Calculated properties

[PBEsol+SOC] FeAu [R-3m], spins alternating (11-20) planes: density of states within about 0.4 eV of the Fermi level = 1.285 states/eV per atom, largest spin moment on one atom = 2.684 μB, largest orbital moment on one atom, in size = 0.034 μB, energy relative to the ferromagnetic start = 231.7 meV per Fe atom [observed: FeAu (P4/mmm): ordered moment 2.5 μB (film, for Fe)]
[r2SCAN meta-GGA] Ba1 Lu2 O5 Pd1 [P4/mbm]: energy of formation = -2.9 eV per atom